{"formula": "ZrRhPd", "sg": "Cmmm", "xc": "r²SCAN", "450 nm reflectance [%]": 55, "550 nm reflectance [%]": 53, "633 nm reflectance [%]": 54, "650 nm reflectance [%]": 54}
{"formula": "LaYRu₂Zn", "sg": "Imm2, orthorhombic", "xc": "r²SCAN", "volume-normalised absorption cross-section of a small spherical particle in water over 400–700 nm [μm²/μm³]": 13, "volume-normalised absorption cross-section of a small spherical particle in water over 700–1350 nm [μm²/μm³]": 5.0}
{"formula": "Ti₆TaSiC₄", "sg": "P-6m2, hexagonal", "xc": "HSE", "calculated band gap [eV]": 0.00}
{"formula": "Pb(H₂SO₄)(HSO₄)₂", "sg": "P-1, triclinic", "xc": "r²SCAN+rVV10", "average partial charge on lead by Bader partitioning [e]": 1.65, "average partial charge on hydrogen by Bader partitioning [e]": 0.68, "average partial charge on sulfur by Bader partitioning [e]": 4.06, "average partial charge on oxygen by Bader partitioning [e]": -1.38}
{"formula": "Sr3Ni4Ir2", "sg": "C2/m", "xc": "r²SCAN", "DOS at E_F [per eV per atom]": 0.58}
{"formula": "Y₂RhAl₄Ge₂", "sg": "I4/mmm, tetragonal", "xc": "DFT-LDA", "density of states N(E) averaged over approximately E_F ± 0.2 eV [states/eV per atom]": 0.286}
{"formula": "LaGa6", "sg": "P4/nbm", "xc": "r²SCAN", "bare Drude plasma energy [eV]": 3.99, "minimum Drude plasma frequency over polarization directions [eV]": 2.70, "lowest bulk plasmon energy [eV]": 13.83, "LSPR quality factor −ε′/ε″ (λ = 633 nm)": 0.10, "solar-weighted absorptance of an optically thick sample [%]": 36, "T_lum (film thickness 10 nm) [%]": 15}
{"formula": "Ta4BTe8", "sg": "Pbam", "xc": "r²SCAN+rVV10", "bare Drude plasma energy [eV]": 1.90, "minimum Drude plasma frequency over polarization directions [eV]": 0.80, "lowest bulk plasmon energy [eV]": 19.48, "solar-weighted absorptance of an optically thick sample [%]": 58, "T_lum (film thickness 10 nm) [%]": 37, "width of the hyperbolic region [eV]": 0.00}
{"formula": "Ba2SnAs2", "sg": "P21/c", "xc": "r²SCAN+rVV10", "effective mass of electrons [m0]": 0.68}
{"formula": "SrAl₂Se₄", "sg": "Cccm, orthorhombic", "xc": "an estimate of Ce³⁺'s light (r²SCAN+U ΔSCF and a learned potential's force constants, scaled to measurement)", "estimated photon energy of 5d → 4f emission from trivalent cerium [eV]": 3.02}
{"formula": "YZrW₄", "sg": "F-43m, cubic", "xc": "r²SCAN", "bare Drude plasma energy [eV]": 4.19, "lowest bulk plasmon energy [eV]": 10.12, "solar-weighted absorptance of an optically thick sample [%]": 38, "T_lum (film thickness 10 nm) [%]": 12, "average interband ε₂ between 800 and 2500 nm": 44}
{"formula": "Y₃Pt₂Zn₄", "sg": "C2/m, monoclinic", "xc": "r²SCAN", "width of the hyperbolic region [eV]": 0.00, "average interband ε₂ between 800 and 2500 nm": 42}
{"formula": "Cr₃SeI₇", "sg": "P3m1, trigonal", "xc": "r²SCAN+U+rVV10", "net magnetization [μB/atom]": 0.82}
{"formula": "Mg2Ti", "sg": "P-3m1", "case": "double counting: fixed, bands: r2scan, kelvin: 600", "xc": "r²SCAN+DMFT at 600 K with a fixed double counting", "magnetic-ion share of the DMFT DOS at the gap edge where that share is smaller (0 if gapless or if a wide band sets the gap) [%]": 0.00}
{"formula": "weberite-type Y₃TaO₇", "sg": "C222₁, orthorhombic", "case": "substitutional Mg on the Y site (MgY), 8c (0.23, 0.27, 0.26)", "xc": "r²SCAN with HSE06 band edges", "remark": "further charges may be stable", "(3+/2+) CTL above the VBM [eV]": 0.55, "(3+/2+) CTL below the CBM [eV]": 4.59, "(2+/+) CTL above the VBM [eV]": 0.99, "(2+/+) CTL below the CBM [eV]": 4.15, "(+/-) CTL above the VBM [eV]": 1.06, "(+/-) CTL below the CBM [eV]": 4.09}
{"formula": "bromine monochloride (BrCl)", "sg": "Cmcm, orthorhombic", "xc": "r²SCAN+rVV10", "slope of E_g versus pressure [meV/GPa]": -26.1, "calculated volumetric deformation potential of the energy gap [eV]": 0.31, "calculated logarithmic volume derivative of the minimum direct bandgap [eV]": 0.18, "K [GPa]": 11.9}